First-principles data

HSE12 gives a (110)-oriented film of Cd2ZnSe3 (t_film ≈ 8 Å, surface ∥ parent {21-30}_hex, Te replacing the outermost Se) an electron affinity of 3.54 eV.

HSE06 predicts that a N dopant on a Te site (NTe) in monoclinic MgBe2Te3 in Cc, #9 (Wyckoff position 4a (0.36, 0.4, 0.1)) has a (0/−) defect level above the top of the valence band of 0.09 eV and a (0/−) defect level below the bottom of the conduction band of 2.67 eV.

PBEsol predicts that tetragonal MgMnPt6 in P4/mmm, #123 has an electron-phonon coupling strength in the minority spin channel of 0.34 and a minority-spin transport electron-phonon coupling constant of 0.34.

r2SCAN + SOC predicts that tetragonal Cu4NiSe4 in I-42m, #121 has an orbital moment per Ni atom (M ∥ a) of 0.099 Bohr magnetons.

PBEsol predicts that rhombohedral Mg2PtAuSnSb in R3m, #160 has a magnetization M of 0.00 Bohr magnetons per atom.

r²SCAN predicts that a Ta/InGaAs2(110) stack has an interfacial energy of 0.187 J m-2.

LDA predicts that rhombohedral Zr3N2 in R-3c, #167 (remark: doubtful: it includes the strain energy of another functional's geometry) has an enthalpy of formation of -1.83 eV per atom.

r²SCAN gives tetragonal Zr5AlPb2(100) surface in I4/mcm, #140 an E_vac − E_F of 4.06 eV.

LDA predicts that tetragonal Li2GaAlO4 in I-4, #82 has a V/N of 10.0 Å³ per atom.

When CsYCdSe3 (Cmcm) is measured, a = 4.239, b = 15.819, c = 11.064 Å (153 K, diffraction, on the paper's own axes). PBEsol predicts that CsYCdSe3 in Cmcm has a lattice parameter a of 4.218 Å and a lattice parameter b of 15.810 Å.

r²SCAN gives triclinic Tl2MnGaO6 in P1, #1 an electric field gradient (EFG) V_zz at manganese nuclei of -2.12 ×10²¹ V/m², an EFG asymmetry parameter η at the Mn site of 0.28, a magnitude of e²qQ/h at the Mn site of 16.9 MHz, a highest NQR transition frequency for Mn of 5.00 MHz, an electric field gradient (EFG) V_zz at gallium nuclei of -5.07 ×10²¹ V/m² and an EFG asymmetry parameter η at the Ga site of 0.16.

r²SCAN gives monoclinic LuCOB in Cm, #8 a per-atom electron population of the occupied O(2p) states of 5.1 and a VBM-referenced center of mass of the occupied O 2p partial DOS of -2.28 eV.

r²SCAN predicts that monoclinic Sr5Pt2 in C2/c, #15 has a Sr 4d contribution to N(E_F) in states per eV per Sr atom of 0.52 and a Pt 5d contribution to N(E_F) in states per eV per Pt atom of 0.091.

r2SCAN+rVV10 predicts that monoclinic C7H2AgI3O2 in P2_1/c, #14 has an elastic stiffness C11 of 18.5 GPa, an elastic stiffness C12 of 11.8 GPa, an elastic stiffness C13 of 12.5 GPa, an elastic stiffness C22 of 28.2 GPa, an elastic stiffness C23 of 12.7 GPa and an elastic stiffness C33 of 38.5 GPa.

r²SCAN gives ZrOs on Si(001) an interfacial energy of 0.84 J m-2.

r²SCAN gives Ti3MoSn2 in Cmmm a calculated band gap with SOC of 0.00 eV.